Compound  Symmetry  Functional  ab-plane hole mass [m0]  Hole mass parallel to the c-axis [m0]  observed
hexagonal WSe2 (tungsten diselenide)  P-6m2  r²SCAN+rVV10  0.84  1.8  WSe2 (2H (Bernal-stacked) bilayer, P63/mmc): hole mass 0.38 m_e (few layers, 2 layers, scanning SET compressibility)
rhombohedral Tl2ICl  R3m  r²SCAN+rVV10  0.47  0.35  -